First-principles data

Formula, Space group, measured, Functional, Result
Ba2MnNpS6, C2/m, -, r2SCAN, computed minimum direct energy gap 0.23 eV; computed SOC-corrected band gap 0.23 eV
AgCuO2, "C2/m, #12", -, HSE06, computed minimum direct energy gap 1.20 eV; computed SOC-corrected band gap 0.82 eV; computed minimum direct band gap with spin-orbit coupling 1.19 eV
vacancy-ordered double perovskite cesium hexabromoplatinate, "Fm-3m, #225", optical gap = 1.88 eV (powder), HSE06, computed minimum direct energy gap 2.28 eV; computed SOC-corrected band gap 2.20 eV; computed minimum direct band gap with spin-orbit coupling 2.31 eV
Bi6WO12, "R-3, #148", -, GW (G₀W₀@r2SCAN), computed minimum direct energy gap 3.84 eV; quasiparticle weight at the valence band maximum 0.76; quasiparticle renormalization factor Z at the CBM 0.78; computed SOC-corrected band gap 3.08 eV; computed minimum direct band gap with spin-orbit coupling 3.49 eV
CsK2F3, P-3m1, -, HSE06, computed minimum direct energy gap 7.91 eV; computed SOC-corrected band gap 7.85 eV
C9H11N3O2S, "P-1, #2", -, HSE06, computed minimum direct energy gap 3.31 eV; computed SOC-corrected band gap 3.27 eV
In4AsP3, Amm2, -, HSE06, computed minimum direct energy gap 1.05 eV; computed SOC-corrected band gap 0.99 eV; mass density 4.94 g/cm³; decomposition energy ΔEd (compound minus competing phases) 6 meV/atom
carbon tetrafluoride, "I-43m, #217", -, HSE06, computed minimum direct energy gap 12.00 eV